First-principles data

Q: What does HSE06 hybrid DFT give for Ca2ThI6 (P2_1/m)?
A: The calculated min. direct gap is 0.69 eV.

As measured, Sr2Mg(BO3)2 (C2/m) has an optical gap of 7.21 eV (single crystal, UV cut-off edge in transmission).
Q: What does HSE06 hybrid DFT give for Sr2Mg(BO3)2 (C2/m)?
A: The calculated min. direct gap is 6.52 eV.

Task: estimate the HSE06 hybrid DFT result for TlPrTe2 (R-3m) (remark: 4f levels left out).
Answer: calculated min. direct gap 1.82 eV

Task: estimate the DFT (PBE) result for Tl2HfBr6 (P2_1/c) (spin polarisation off).
Answer: calculated min. direct gap 3.15 eV

Task: estimate the r2SCAN+rVV10 result for Re3SnAs3P3 (Fmm2).
Answer: calculated min. direct gap 0.87 eV

Q: What does r2SCAN meta-GGA give for BaScO2F (P4/mmm)?
A: The calculated min. direct gap is 3.99 eV.

Q: What does HSE06 hybrid DFT give for Li2Cd2GePo5 (C2)?
A: The calculated min. direct gap is 0.84 eV, the mass density is 6.42 g/cc and the ΔE vs. competing phases is 51 meV per atom.

Task: estimate the r2SCAN meta-GGA result for BaCd(N3)4 (I-42m).
Answer: calculated min. direct gap 3.90 eV

Task: estimate the HSE06 hybrid DFT result for NbO2Br (Ama2).
Answer: calculated min. direct gap 2.88 eV

Task: estimate the HSE06 hybrid DFT result for BeAl2S4 (Fd-3m).
Answer: calculated min. direct gap 3.21 eV

Q: What does HSE06 hybrid DFT give for LiCuFe2Te4 (I-42m)?
A: The calculated min. direct gap is 1.27 eV.

Task: estimate the r2SCAN meta-GGA result for Na4IrO4 (I4/m).
Answer: calculated min. direct gap 1.08 eV

Q: What does HSE06 hybrid DFT give for RbLiCrO4 (P31c)?
A: The calculated min. direct gap is 4.50 eV.

Task: estimate the r2SCAN meta-GGA result for TlAgCdS2 (I-4m2).
Answer: calculated min. direct gap 1.12 eV

Task: estimate the HSE06+D3 result for Cu3BI6 (P1).
Answer: calculated min. direct gap 2.61 eV, mass density 5.67 g/cc and ΔE vs. competing phases 54 meV per atom

Q: What does r2SCANh give for Be5B12 (P1)?
A: The calculated min. direct gap is 0.74 eV and the mass density is 2.29 g/cc.

Q: What does optB86b-vdW give for (H3O)Cl·H2O (Cm) (spin polarisation off)?
A: The calculated min. direct gap is 4.72 eV.

Task: estimate the r2SCAN meta-GGA result for CsCr5Se8 (C2/m).
Answer: calculated min. direct gap 0.87 eV

Q: What does HSE06 hybrid DFT give for Cs3CoF6 (Fm-3m)?
A: The calculated min. direct gap is 5.49 eV.

Experimentally, LiAlSe2 (Pna21) has a band gap of 3.6 eV (powder, optical band gap).
Task: estimate the HSEsol result for LiAlSe2 (Pmc2_1).
Answer: calculated min. direct gap 3.30 eV, mass density 3.52 g/cc and ΔE vs. competing phases 10 meV per atom

Task: estimate the HSE06 hybrid DFT result for half-Heusler TiPdGe.
Answer: calculated min. direct gap 2.04 eV

Q: What does HSE06+D3 give for KZnSb (Pnma)?
A: The calculated min. direct gap is 1.02 eV, the mass density is 5.04 g/cc and the ΔE vs. competing phases is -96 meV per atom.

Q: What does HSE06 hybrid DFT give for half-Heusler HfRhSb (F-43m)?
A: The calculated min. direct gap is 2.18 eV.

Task: estimate the HSE06 hybrid DFT result for Mn4As2Te (R-3m).
Answer: calculated min. direct gap 2.03 eV and mass density 5.57 g/cc